First-principles data

Formula; Symmetry; Functional; V/N [Å³ per atom]; lab value
orthorhombic CaCuZn; Pmma, #51; r²SCAN; 21; -
orthorhombic Lu(OH)₂Br; Pnma, #62; r²SCAN+rVV10; 12; -
orthorhombic Al₃AsSb₂; Imm2, #44; GGA-PBEsol; 27; -
beta-tungsten monocarbide; -; HSE; 10; WC (P-6m2): volume 10.38 Å³/atom (300 K, diffraction)